Simulation summary

Y3Ni2Cu9 in Immm by DFT-r2SCAN → theoretical electronic band gap 0.00 eV
orthorhombic AgCsSiC in Ama2 by DFT-HSE06 → theoretical electronic band gap 1.87 eV
rhombohedral MnSn2Te4 in R-3m by r²SCAN+rVV10 → theoretical electronic band gap 0.00 eV
rhombohedral VHf in R-3m by DFT-r2SCAN → theoretical electronic band gap 0.00 eV
cubic Mn4CoCuS8 in F-43m by DFT-HSE06 → theoretical electronic band gap 0.00 eV
hexagonal Ru2Rb3Br9 in P6_3/mmc by r²SCAN+rVV10 → theoretical electronic band gap 0.44 eV
rock-salt gallium nitride, under biaxial strain of +1.5% in the (110) plane, other dimensions fixed by N12 → theoretical electronic band gap 0.54 eV [measured: unstrained GaN (P63mc): band gap 3.39 eV (bulk)]
Bi2O3 in P1 by DFT-r2SCAN → theoretical electronic band gap 2.10 eV [measured: Bi2O3 (phase not stated): band gap 2.8 eV (300 K, direct)]
monoclinic Cd2Cs2BrCl5 in Cm, keeping the Cs2Pb2BrCl5 lattice by r²SCANh+SOC → theoretical electronic band gap 3.70 eV
tetragonal Al2CuCo2IrMn2 in P-4m2 by DFT-PBEsol → theoretical electronic band gap 0.00 eV
tetragonal AlInHgSe4 in I-4 by DFT-HSE06 → theoretical electronic band gap 1.86 eV
WS1.879Te0.121 in R3m, random alloy by DFT-HSE06 → theoretical electronic band gap 1.61 eV
monoclinic K2Ge3Br8 in C2/m by r²SCAN+rVV10 → theoretical electronic band gap 2.87 eV
Pb3Si2 in R-3m by HSEsol+SOC → theoretical electronic band gap 0.00 eV
cubic ScMg2 in Fd-3m by DFT-HSE06 → theoretical electronic band gap 0.00 eV
RbCrTe2 in R-3m by DFT-HSE06 → theoretical electronic band gap 0.78 eV
monoclinic C35H27N3O2 in C2 by DFT-HSE06 → theoretical electronic band gap 4.19 eV
orthorhombic ZnCo2Si in Cmmm by DFT (LDA) → theoretical electronic band gap 0.00 eV
tetragonal Co2NbTaSi2 in P-4m2, under biaxial strain of +0.75% in the (001) plane by DFT (LDA) → theoretical electronic band gap 0.91 eV
Sn5Si8C in R3m by DFT-r2SCAN → theoretical electronic band gap 0.00 eV
cubic RuFeVGe in F-43m by DFT-r2SCAN → theoretical electronic band gap 0.00 eV
cubic RhKCs2H6 in Fm-3m by DD-RSH-CAM → theoretical electronic band gap 5.66 eV
tetragonal Pd5FeSb in P4/mmm, -1.5% uniaxial strain parallel to [110] by HSEsol → theoretical electronic band gap 0.00 eV
La2AlSi in Amm2, (010) surface, 6.7 Å film by HISS+SOC → theoretical electronic band gap 0.00 eV
tetragonal actinium oxide in I-42d by DFT-r2SCAN → theoretical electronic band gap 2.53 eV
tetragonal AlPt2Ti in P4/mmm by HSE12 → theoretical electronic band gap 0.00 eV
hexagonal tellurium trioxide in P6_322 by DFT-HSE06 → theoretical electronic band gap 1.88 eV [measured: TeO3 (VF3-type rhombohedral (phase I, beta-TeO3), R-3c): band gap 3.25 eV (powder)]
MgCd3S4 in Pmn21 by DFT-HSE06 → theoretical electronic band gap 2.79 eV
1T-germanium diiodide, structure from r2SCAN with the rVV10 vdW correction by r²SCAN0 → theoretical electronic band gap 3.40 eV [measured: band gap 2.59 eV (optical measurement)]
monoclinic In2C3 in C2/m by DFT-HSE06 → theoretical electronic band gap 0.00 eV
cubic Laves phase Cr2Ta, +1% uniaxial strain parallel to [111] by DFT-HSE06 → theoretical electronic band gap 0.00 eV
orthorhombic Na2Ge2Se5 in Cmcm by r²SCAN+rVV10 → theoretical electronic band gap 2.02 eV